Computed values

VASP (PBE+U) run on GaN containing strontium as an impurity finished: trap energy measured from the top of the valence band = 0.9905 eV, luminescence photon energy = 1.82 eV, radiative Cn = 0.101 10⁻¹³ cm³/s
r2SCAN+rVV10 run on triclinic Rb₃As₇ [P1] finished: density ρ = 3.68 g/cm^3, cohesive energy = 2.80 eV per atom
VASP (HSE06 single points, Freysoldt) run on fourfold vacancy beside two Y in polar HfO2 at Δμ(O) = −2 eV finished: thermal trap depth of the first electron = 2.04 eV, first-electron lattice relaxation energy E_rel = 1.20 eV
r²SCAN run on monoclinic BeMgF₄ [C2/m] finished: density ρ = 2.00 g/cm^3, cohesive energy = 5.09 eV per atom
LDA run on alpha-Ta2C [P-3m1] finished: lowest zone-center optical phonon frequency (negative if imaginary) = 130.8 1/cm
r²SCAN run on cubic AlLuF₆ [Fm-3m] finished: magnetic moment = 0.00 μ_B/atom
PBEsol run on Hf3ZnC2 [P-3m1] finished: electron-phonon resistivity at 300 K along the direction of highest conductivity = 18.73 μΩ·cm, ratio of the resistivity along the least conductive direction to that along the most conductive = 1.78, electron-phonon resistivity at 77 K in the Ziman approximation = 3.50 μΩ·cm, phonon-limited TCR at 300 K = 0.39 % per K, Drude transport lifetime τtr at T = 300 K = 16.8 fs, Drude plasma frequency ωp from PBEsol = 3.65 eV
r2SCAN+rVV10 run on rhombohedral Pb₃CaBr₈ [R-3m] finished: minimum optical vibrational frequency = 12 1/cm, frequency of the highest phonon mode = 235 1/cm
PBEsol run on SrBi2Sb [P4/mmm] finished: formation energy per atom = -0.49 eV per atom
PBE run on orthorhombic Mn₂Sc₃Ge₃ [Cmcm] finished: magnetic moment = 0.00 μ_B/atom
PBE run on InN, (11-20) facet, 5.4 Å thick film finished: surface EA = 4.81 eV [experiment: InN (P63mc): surface electron affinity 5.8 eV (approximate value)]
r²SCAN run on tetragonal TaGaSr₂O₆ [I4/m], (100) facet, 8.3 Å thick film finished: calculated band-gap energy = 3.55 eV
LDA run on monoclinic HgPBr [Cm], sheet, layer number N = 1 (remark: doubtful) finished: mean density of states in a window of roughly ±0.2 eV centred on EF = 0.058 states/eV per atom
PBE run on SrCaHfTiO6 [F-43m] finished: density ρ = 5.771 g/cm^3, mean NN distance = 2.145 Å, lattice parameter a = 8.031 Å, mean distance between the titanium site and the 6 closest atoms = 1.959 Å
PBEsol run on tetragonal AuBaLiSbAs [P4/nmm] finished: electrical resistivity of a square nanowire 8 nm wide at 300 K = 45.6 μΩ·cm
PBEsol run on Rh [Fm-3m] finished: density ρ = 12.66 g/cm^3, mean NN distance = 2.673 Å, lattice parameter a = 3.780 Å, mean distance between the rhodium site and the 12 closest atoms = 2.673 Å [experiment: density 12.41 g/cm³ (wrought metal), a = 3.8 Å (cubic close packed, electrolytically deposited)]
PET-OMAD-S (machine-learned potential) run on tetragonal Si₂GeC [P-4m2] finished: atomic volume = 15.0 Å³/atom
r²SCAN run on Na2MgSn [P63/mmc] finished: density ρ = 2.85 g/cm^3, energy above the convex hull of competing phases = -58 meV atom⁻¹, cohesive energy = 2.07 eV per atom
r2SCAN+rVV10, averaged at 300 K run on rhombohedral CdPb₂TeO₆ [R-3] finished: average hole effective mass = 1.61 m₀
HSE06 run on LiSnP [R3m] finished: calculated band-gap energy = 0.90 eV
PBE run on Ti5ZnIn3 [P63/mcm] finished: density ρ = 6.47 g/cm^3, energy above the convex hull of competing phases = 35 meV atom⁻¹, cohesive energy = 3.95 eV per atom, Fermi-level density of states = 1.11 per eV per atom
r²SCAN run on orthorhombic TaPaN₃ [Cmcm], wavelength: 633, thickness: 10 finished: smallest principal plasma frequency ħω_p = 1.19 eV, ωp,mid/ωp,max (principal values) = 0.35, reflectivity at 633 nm = 37 %, localized surface plasmon resonance quality factor −ε1/ε2 at 633 nm = 0.00, lightness L* = 67, a* (CIE 1976 L*a*b*) = 1
r²SCAN run on rhombohedral TaPbSrTlO₆ [R3] finished: formation energy per atom = -2.16 eV per atom
PBEsol run on hexagonal Li3P [P63/mmc] finished: hole eff. mass (directional harmonic avg.) = 0.650 m₀, Hill shear modulus = 35.46 GPa, Young's modulus E in the Hill approximation = 82.55 GPa, single-crystal elastic constant C11 = 102.0 GPa, single-crystal elastic constant C12 = 22.10 GPa
PBEsol run on B2 CuPd [Pm-3m], biaxially strained by -2.4% in the (001) plane finished: lowest zone-center optical phonon frequency (negative if imaginary) = 217.6 1/cm
HSE06 run on Sn₂VS₆, sheet, +2% equibiaxial in-plane strain finished: largest single-site spin moment (m_max) = 1.048 Bohr magnetons
PBEsol run on Al finished: ρ × λ (directional average) = 5.111 10⁻¹⁶ Ω m² [experiment: product of resistivity and mean free path 7.6 10⁻¹⁶ Ω m² (single crystal, by Fuchs' model, residual resistivity against thickness)]
r2SCAN+rVV10 run on trigonal NiGeSi₂ [P-3m1] finished: density ρ = 5.07 g/cm^3, energy above the convex hull of competing phases = 26 meV atom⁻¹, cohesive energy = 4.90 eV per atom, Fermi-level density of states = 0.20 per eV per atom
AM05 run on TiMo2Al [P4/mmm] finished: atomic volume = 15.4 Å³/atom
G0W0@r2SCAN run on monoclinic NbLiOF₄ [C2] finished: lowest direct QP gap from one-shot GW starting from r2SCAN = 7.96 eV, energy difference between the lowest direct and fundamental quasiparticle gaps (G₀W₀, r²SCAN starting point) = 0.02 eV
PBE run on orthorhombic SnTiCa₂O₆ [Pmm2] finished: static dielectric constant = 63.7
PBE run on hexagonal TiO₂ [P6₂22] finished: formation energy per atom = -3.02 eV per atom [experiment: TiO2 (phase not stated): formation enthalpy -944.7 kJ/mol, or -3.264 eV/atom (298 K)]